crystal	symmetry	system	functional	remark	result	lab value
BaAl2SnO6	P4/mmm	-	DFT-HSE06	doubtful: it includes the strain energy of another functional's geometry	formation energy -2.28 eV/atom	-
AlAs/GaAs(001) interface	-	-	DFT-HSE06	-	valence band offset (AlAs less GaAs) -0.50 eV; conduction band offset (AlAs less GaAs) 0.22 eV	-
Zr4Cu	I4/mmm	at the lattice parameters of Zr4Ag	DFT-r2SCAN	-	resistivity at 300 K 102.2 μΩ cm	-
YRuAl	Pnma	-	DFT-r2SCAN	-	wavelength (dip in reflectance) 630 nm; reflectance (dip in reflectance) 58 %	-
C17H11Cl2N3Zn	P-1	-	r2SCAN+rVV10 shifted to the HSE06 gap	-	refractive index at 589 nm (at 36° from a) 1.62; refractive index at 589 nm (at 43° from b) 2.11; refractive index at 589 nm (at 52° from b) 2.67	-
Sn2Sb2Te5	P-3m1	-	r2SCAN+rVV10	-	plasmonic quality −ε1/ε2 at 633 nm 0.20; sunlight absorbed by an opaque piece 34 %; daylight through a 10 nm film 12 %; width of hyperbolic range 0.00 eV; mean interband ε2 from 800 to 2500 nm 44	-
RbCd(SCN)3	P2_1/c	-	DFT-r2SCAN	-	energy above hull 202 meV/atom; cohesive energy 4.53 eV/atom; density 2.54 g/cm³	-
silicon-nitrogen-oxygen glass (40 at.% Si, 40 at.% N and 20 at.% O)	-	Se-on-N substitution (Se_N)	DFT-HSE06	this method missed its lab check in oxides; a learned potential made the glass	standard deviation over sites of the vertical level above valence band (charge 0 to -1) 1.21 eV	-
NaCl-type mercury sulfide	-	-	r2SCAN+D3(BJ)	-	volume 20.8 Å³/atom	HgS (F-43m): volume 25.05 Å³/atom (diffraction)
CsEr6CI12	R-3	-	r2SCAN+rVV10	-	vibrational free energy (50 K) 16 meV/atom; vibrational free energy (100 K) 7 meV/atom; vibrational free energy (200 K) -26 meV/atom; vibrational free energy (298 K) -70 meV/atom; vibrational free energy (600 K) -251 meV/atom; vibrational free energy (1000 K) -551 meV/atom	-
AgInTeS4	Imma	-	DFT-r2SCAN	has imaginary modes	most imaginary phonon frequency -114 cm-1; highest phonon frequency 321 cm-1	-
MgMnSbO6	P-31c	-	r2SCAN+U	-	sizes of spin moments (with spin-orbit coupling, Mn) 2.58 μB; sizes of spin moments (with spin-orbit coupling, O) 0.15 μB; net spin moment (with spin-orbit coupling) 2.00 μB per formula unit	-
rutile iron(II) fluoride	P4_2/mnm	-	a study of an altermagnet's splitting in HSE06 (with r2SCAN+U's k-mesh correction)	from a coarse k-mesh	mean altermagnetic splitting in HSE06 0.011 eV	-
RbFe2Te3	Cmcm	Te 3d core electrons, reference: NiTe2, in space group 164	DFT-r2SCAN	-	binding energy from the valence band top 572.00 eV; binding energy shift -0.62 eV; initial state part of the shift -1.33 eV; screening part of the shift 0.71 eV	-
lithium sulfide (111) [Fm-3m]/silicon (111) [Fd-3m] interface, fit 2	-	-	r2SCAN+rVV10 with HSE06 band edges	-	valence offset (film less substrate) -1.64 eV; conduction offset (film less substrate) 1.57 eV	-
KAuCl3	P2_1/c	-	r2SCAN+rVV10	-	volume 26.9 Å³/atom	-
Sr2MgAl	P4/mmm	-	DFT-r2SCAN	-	unscreened plasma energy of free electrons 4.13 eV; least unscreened plasma energy over polarisations 3.57 eV; lowest plasmon 9.84 eV; plasmonic quality −ε1/ε2 at 633 nm 0.56; sunlight absorbed by an opaque piece 35 %; daylight through a 10 nm film 37 %	-
Sr2Pd3In	R-3m	-	DFT-r2SCAN	-	states at the Fermi level 0.43 per eV per atom	-
Ba3SrHf4O12	Amm2	-	PET-MAD-S 1.6 (machine-learned potential)	-	volume 14.4 Å³/atom	-
YAG (YAG)	Ia-3d	Ti-on-Y substitution (Ti_Y)	DD-RSH-CAM	-	emission width at 300 K (electron capture at charge +1) 0.77 eV	-
Sc15W16MoN48	P1	-	DFT-r2SCAN	-	density 7.86 g/cm³; cohesive energy 6.34 eV/atom	-
InGa2AlP4	I-4	-	DFT-PBEsol	-	lowest optical phonon at the zone centre (negative if imaginary) 91.36 cm⁻¹; mean lattice thermal conductivity at 300 K 34.65 W/(m K); lattice thermal conductivity across the c axis at 300 K 35.84 W/(m K); lattice thermal conductivity along the c axis at 300 K 32.26 W/(m K); mean lattice thermal conductivity at 300 K with a single isotope of each element 35.16 W/(m K)	-
Rh5AuIn4	P4/mmm	-	DFT-r2SCAN	-	formation energy -0.39 eV/atom	-
ScFeCo2C	P4/mmm	-	DFT-r2SCAN	-	nearest neighbours (Co–C) 1.92 Å; nearest neighbours (Fe–C) 1.92 Å; nearest neighbours (Sc–Co) 2.71 Å	-